RbCdSbBr6 [P312] by r2SCAN+rVV10 => cell volume per atom 36 A^3/atom
BaZrN2, (100) film, about 10 Å thick by vdW-DF3-opt2 => calculated smallest direct gap 1.041 eV
monoclinic ZrO2 [P21/c] by r²SCAN => G 92 GPa, Young's modulus 236 GPa [experimental value: shear modulus = 96.3 GPa (monoclinic, polycrystal, 298 K), Young's modulus = 253 GPa (α)]
delafossite AgScO2 [R-3m], interstitial O, in equilibrium with the phases into which the crystal would decompose by r2SCAN with HSE06 band edges => formation energy E_f of the defect with charge -1 for a Fermi level at the top of the valence band 3.67 eV, formation energy E_f of the defect with charge -2 for a Fermi level at the top of the valence band 6.12 eV
SrMgZn2In2 [P-3m1] by r²SCAN (remark: metallic, and in good metals electrons carry most of the heat) => bulk/shear modulus ratio 3.08, v_l 3.50 km s⁻¹, transverse acoustic velocity 1.67 km s⁻¹, Debye sound velocity v_D 1.88 km s⁻¹, Debye temperature T_D 194 K, κ_ph,min 0.46 W m-1 K-1
Rb3TaSe4 [I-43m] by HSE06 => cell volume per atom 37 A^3/atom
ScAu4Si2 [Cmmm] by r²SCAN => mean Bader atomic volume of scandium 12.2 Å³, mean Bader atomic volume of gold 21.0 Å³, mean Bader atomic volume of silicon 13.6 Å³
Ni8Sn [I4/mmm], -1.5% biaxial strain in the (001) plane by HSE03 (remark: doubtful) => strain energy 5.420 meV atom⁻¹, ⟨σ_∥⟩ (tension positive) -4.936 GPa
Sr3CaSb2S [Immm] by r2SCAN+rVV10 => elastic stiffness C44 17.8 GPa, elastic stiffness C55 16.9 GPa, elastic stiffness C66 17.1 GPa
La4YMg [P4/mmm] by r²SCAN => mean Bader atomic volume of lanthanum 36.3 Å³, mean Bader atomic volume of yttrium 36.2 Å³, mean Bader atomic volume of magnesium 30.2 Å³
YInO3 [Pnma], -1.5% biaxial strain in the (001) plane by PBEsol (remark: without LO-TO splitting) => highest Γ-point phonon frequency 626 1/cm [experimental value: unstrained YInO3 (P63cm): highest zone-centre phonon = 611 cm⁻¹ (powder, 295 K, Raman)]
SrCu2GeS4 [C2] by r²SCAN => mean Bader atomic volume of strontium 19.3 Å³, mean Bader atomic volume of copper 15.6 Å³, mean Bader atomic volume of germanium 12.4 Å³, mean Bader atomic volume of sulfur 26.6 Å³
YWN3 [C2/c], (001) surface, ending in N over 2 N, from the bulk band edges by HSE06 => surface electron affinity (EA) 3.2 eV
Pb7SnTe8 [Fm-3m] by r2SCAN+rVV10 => m*_DOS (electrons) 0.40 m₀, CB effective density of states at 300 K 6.5e+18 cm⁻³, energy separation to the next conduction band 0.00 eV, valence-band hole effective mass 0.092 m₀, hole DOS effective mass 0.081 m₀, effective density of states at the valence band edge at 300 K 5.7e+17 cm⁻³
sodium manganese silicate [Pc] by r2SCAN+U => K_0 79 GPa
Y3GaSn2 [Pnma] by r²SCAN => magnetic moment 0.1 μB per atom
(10-10)-oriented D019 MoRh3 surface [P63/mmc], 2 Rh termination above MoRh by r²SCAN => workfunction 4.8 eV
ScTiIn2 [P4/mmm] by r²SCAN => nearest-neighbour In–In distance 3.07 angstrom, d_NN(Sc–Ti) 3.07 angstrom
CsCo43Ni2 [P-31m] by r²SCAN (remark: the magnetic order is undecided) => magnetic moment 1.7 μB per atom
ZnInGaTe2Se2 [P1], holes in the valence band by HSE06+SOC => maximum power factor per unit relaxation time (PF/τ) for Seebeck magnitudes ≥ 100 μV/K at 300 K 6.0 ×10¹⁰ W/(m K² s)
Y4ZnPdAu2Al8 [Cm] by PET-MAD-S 1.6 (machine-learned potential) => polycrystalline transverse sound velocity 3.056 km s⁻¹, θ_D from elastic constants 376.6 K
Pt4B [R-3m] by r²SCAN => K_0 244 GPa
strontium borophosphate [P3121] by r²SCAN => ab-plane effective electron mass 0.50 m₀, effective mass of electrons along the crystallographic c axis 0.50 m₀
BaNb2O6 [C2/m] by r2SCAN+SOC => r2SCAN gap with SOC 3.93 eV [experimental value: BaNb2O6 (C2221): band gap = 3.84 eV (powder, diffuse reflectance)]
PtTe2 [P-3m1], -2.4% biaxial strain in the (0001) plane by PBEsol (remark: doubtful: it relaxed to a cell whose proportions differ from the given one's by over 8%) => DOS within ~0.2 eV of E_F 0.441 states/eV per atom, mean Fermi speed 5.948 10⁵ m/s, strain energy 15.19 meV atom⁻¹, ⟨σ_∥⟩ (tension positive) -4.064 GPa
cubic perovskite CsCdF3 [Pm-3m] by r²SCAN => elastic stiffness C11 116 GPa, elastic stiffness C12 40.0 GPa, elastic stiffness C44 23.5 GPa [experimental value: C11 = 107.8 GPa (elastic wave velocities), C12 = 40.5 GPa (elastic wave velocities), C44 = 25 GPa (elastic wave velocities)]
K3AmF7 [Cm] by r²SCAN => calculated direct band gap 1.20 eV, calculated fundamental gap including spin–orbit effects 1.01 eV
Zn2C [Pn-3m], spin-unpolarized by r²SCAN => formation energy 0.6 eV/atom
Tl4As3Bi [Amm2] by r²SCAN => cell volume per atom 33 A^3/atom
(0 1 1)-oriented Mn3B4 surface [Immm], a half-occupied layer of Mn termination above Mn and B by r²SCAN => isotropic part of the surface stress tensor (positive for tension) 0.2 N/m
V2O(PO4) [I41/amd], (101) surface, ending in half a plane of V over O by r²SCAN => specific surface energy 1.8 J m-2
Te0.72Ge0.12Sb0.11Se0.05 glass by r2SCAN with HSE06's shift (remark: a learned potential made the glass) => refractive index at 1550 nm 4.672